Within HSE06, KNO in P21/m is found to have a calculated minimum direct band gap of 5.22 eV.

Within r2SCAN+U+rVV10, cesium manganese chloride (Cs3Mn2Cl9) in Cm is found to have a mass per unit volume of 3.45 g/cc and an energy above the lowest-energy combination of other phases of 17 meV/atom.

lithium iron(II) chloride in Cmmm was studied in r2SCAN+rVV10, where its max. atomic moment equals 3.54 Bohr magnetons and its Js equals 0.00 T.

Within PBEsol, yttrium scandium gallium nitride (YScGaN3) in P3m1 is found to have a hole conductivity effective mass (directional harmonic mean) of 0.629 m_e.

Within AM05, tetragonal germanium oxide (biaxially strained by +0.5% in the (001) plane) is found to have a mean atomic volume of 9.8 Å³ per atom. Experiment gives unstrained GeO2 (P42/mnm) a volume of 9.20 Å³/atom (diffraction).

ordered Mg0.5Zn0.5Se in R-3m was studied in PBE, where its lowest zone-center optical phonon frequency (negative if imaginary) equals 39.05 cm-1.

Within PET-MAD-S 1.6 (machine-learned potential), ordered AlP0.5Sb0.5 in P3m1 (under 2 GPa pressure) is found to have a mean atomic volume of 24.1 Å³ per atom.

Sr5PdCd4 intermetallic in P4/m was studied in PBEsol, where its ΔHf equals -0.34 eV/atom.